Computed values

formula & space group & case & method & V/N [Å³ per atom] & expt. \\
\hline
TaSbRh6 & P4/mmm & - & PBEsol & 14.6 & - \\
SnSi3O8 & P2/m & - & rigid-ion Morse (force field) & 9.2 & - \\
double perovskite Ba2NiMoO6 & - & - & r²SCAN+rVV10 & 12.9 & volume = 13.03 Å³/atom (diffraction) \\
TiZr3Pd2 & P4mm & - & HSE06 & 19.0 & - \\
Zn2InO2(BO3) & Pbam & - & r2SCAN & 10.6 & - \\
Cs2CoPd2Se4 & Fmmm & - & HSE06 & 30.6 & - \\
Rb2Al2Se3S & P1 & external pressure of 3 GPa & r2SCAN & 27.2 & - \\
LuPd2Ag & P4/mmm & - & PET-OMat-S (machine-learned potential) & 17.6 & - \\
SnSi2Ge3N8 & Pm & - & HSE06 & 12.3 & - \\
BSe & R3m & - & LDA & 15.8 & - \\
VSn & P6/mmm & - & vdW-DF3-opt2 & 19.6 & - \\
Au6In5Bi & R32 & - & r2SCAN & 22.9 & - \\